First-principles data

Formula & Symmetry & System & measured & Theory & Remark & Result \\
\hline
K$_{3}$CaMg$_{5}$Al$_{3}$P$_{8}$ & P1 & - & - & derived from HSE06, and from the study of doping limits (r2SCAN, against HSE06's band edges) & - & energy difference between the n-type and p-type doping limits 0.85 eV \\
Mn12Ge5 & R32 & - & - & r²SCAN & - & shortest Mn–Ge bond length 2.46 Å; nearest-neighbour Mn–Mn distance 2.66 Å \\
Cu3Zn3(AsO4)4 & P21/c & - & - & r2SCAN+U & - & magnetization M 0.04 μB/atom \\
Co$_{6}$NiPd & C2/m & - & - & r2SCAN+SOC & - & spin magnetisation 1.58 T \\
Pd12ZnAl3 & P4/mmm & - & - & r²SCAN & - & real relative permittivity (n² − k²) at 633 nm -2.1; ε″(633 nm) 31 \\
Ga3Al2P3Sb2 & Imm2 & - & - & GGA-PBEsol & - & heat of formation -0.30 eV atom⁻¹ \\
CoNi$_{4}$ & I4/m & +4.5% [110]/[001] shear strain & - & HSE & - & magnetization M 1.05 μB/atom \\
K$_{6}$Au$_{2}$HgO & C2/m & - & - & r²SCAN & - & ε$_{2}$ at 3 eV excluding the intraband (Drude) term 5.1; ε$_{2}$ at 5 eV excluding the intraband (Drude) term 2.0 \\
Rb$_{2}$TcI$_{2}$Br$_{4}$ & C2/m & - & - & r2SCAN+rVV10 shifted to the HSE06 gap & - & theoretical absorption onset energy minus bandgap 0.23 eV; photon energy hν at the 10 per micron onset of direct absorption 2.63 eV; α$_{direct}$ at λ = 589 nm 0.00 per μm; η$_{max}$ of an ideal 0.5 μm thick solar cell (direct transitions only) 11.0 % \\
Co & Fm$\bar{3}$m & uniaxially strained by -3% along [001] & unstrained Co (Fm-3m): volume = 11.17 Å³/atom (diffraction) & EAM (force field) & - & mean atomic volume 11.2 Å^3/atom \\
Ti$_{2}$Ni$_{2}$AlSb & I$\bar{4}$2d & positive charge carriers (holes) & - & r2SCAN+SOC & The undoped crystal's own electrons and holes change the coefficient by 10 μV/K or more up to 10¹⁹ per cm³ at 600 K and up to 10²⁰ at 900 K, and the second set's often at heavier doping and lower temperature too. Those values, of which some even have their sign reversed, hang on the gap, and on giving electrons and holes the same relaxation time. HSE06 gives these bands a gap of 0.79 eV & thermopower S with 1e+18 carriers/cm³ at 900 K -259 uV/K; thermopower S with 1e+19 carriers/cm³ at 900 K -152 uV/K; thermopower S with 1e+20 carriers/cm³ at 900 K 370 uV/K; thermopower S with 1e+21 carriers/cm³ at 900 K 257 uV/K \\
SrCaCuSi$_{3}$ & Fmmm & - & - & r²SCAN & - & mean atomic volume 21.5 Å^3/atom \\
Ba3CaPd2 & C2/m & - & - & r2SCAN+rVV10 & metallic, and in good metals electrons carry most of the heat & B/G 2.32; longitudinal wave velocity 2.29 km s⁻¹; transverse wave speed c$_{T}$ 1.20 km s⁻¹; average elastic wave velocity v$_{m}$ 1.34 km s⁻¹; Debye temperature (Θ$_{D}$) 116 K; minimum lattice contribution to the thermal conductivity 0.22 W m⁻¹ K⁻¹ \\
Pd$_{2}$IrSbTe$_{2}$(0 0 1) slab & Pnma & slab: large & - & r²SCAN & - & H adsorption energy (r2SCAN) -0.44 eV; S adsorption energy (r2SCAN) -0.01 eV; difference in adsorption energies (H minus S) at the r²SCAN level -0.43 eV \\
In$_{6}$S$_{7}$ & P2$_{1}$/m & arsenic at the sulfur position, 2e (0.24, 0.25, 0.23), under optimal growth conditions for forming this defect & - & r2SCAN with HSE06 band edges & - & defect formation energy of the -1 charge state for E$_{F}$ at the valence band edge 0.92 eV \\
SrMgSn$_{2}$O$_{6}$ & R3 & - & - & r²SCAN & - & mean atomic volume 12.7 Å^3/atom \\
Ta$_{2}$ReN & R$\bar{3}$m & - & - & r²SCAN & - & magnetization M 0.00 μB/atom \\
Mn2Pd6Ag & C2/m & - & - & r²SCAN & - & mean atomic volume 15.2 Å^3/atom \\
GaBr$_{2}$ & C2/m & - & - & r2SCAN+rVV10 & - & bulk modulus K 16 GPa \\
RbSbTeO$_{6}$ & P312 & - & - & r²SCAN & - & theoretical energy band gap 3.50 eV \\
Ca4PI5 & C2/m & - & - & r2SCAN+SOC & - & r2SCAN band gap with spin-orbit coupling 2.39 eV \\
LaCdPb & P63mc & - & - & r²SCAN & - & mean atomic volume 28.9 Å^3/atom \\
Na$_{2}$UHf$_{2}$Te$_{6}$ & C2/m & - & - & r2SCAN+rVV10 & - & product of resistivity and electron mean free path along the least favourable axis 189 ×10⁻¹⁶ Ω m²; transport spin polarization 47 % \\
Na4HgP2 & R-3m & - & - & GW (G0W0@PBE) & - & theoretical energy band gap 1.89 eV \\
LuBiSi$_{2}$O$_{7}$ & C2 & - & - & B3PW91 & - & theoretical energy band gap 5.13 eV \\
Ba$_{2}$ScHO$_{3}$ & I4mm & temperature: 600 K & - & r²SCAN & - & a-axis lattice thermal conductivity 3.1 W m⁻¹ K⁻¹; phonon thermal conductivity along b 3.1 W m⁻¹ K⁻¹; κ$_{lat}$ (c axis) 1.7 W m⁻¹ K⁻¹ \\
SnSe(100) [Pnma]/tetragonal TlInSe$_{2}$(100) & - & - & - & r2SCAN+rVV10 & - & work of interfacial separation 0.268 J m⁻²; shortest interatomic distance across the interface 3.37 Å; dipole potential step across the interface -0.162 eV \\
MnCuZn$_{4}$ & P4/mmm & - & - & r²SCAN & - & ħω_p 7.22 eV; root mean square (RMS) electron velocity on the Fermi surface 9.63 ×10⁵ m/s; ρ$_{0}$ × λ 10.1 ×10⁻¹⁶ Ω m²; minimum plasma frequency 6.96 eV; largest intraband plasma frequency 7.34 eV; resistivity scaling figure of merit ρλ for the best axis 9.54 ×10⁻¹⁶ Ω m² \\
InSb & Cmcm & +3.6% equibiaxial strain in (010) & unstrained InSb (F-43m): volume = 33.98 Å³/atom (diffraction) & GGA-PBEsol & - & mean atomic volume 28.4 Å^3/atom \\
RbReCl$_{6}$ & C2/c & - & - & r2SCAN+rVV10 & - & size of the spin moment per rhenium atom with spin-orbit interaction included 1.20 μB; net spin magnetisation including spin-orbit coupling 1.94 μB per formula unit \\
amorphous O$_{0.625}$Al$_{0.25}$Hf$_{0.125}$ & - & iron at the aluminum position & - & HSE & this method missed its lab check; a learned potential made the glass; often inside a band & standard deviation over sites of the vertical charge transition level above the VBM, charge 0 to +1 0.08 eV \\
Ti$_{6}$AlGa$_{2}$N$_{3}$ & C2/c & - & - & HSE12s & - & theoretical energy band gap 0.00 eV \\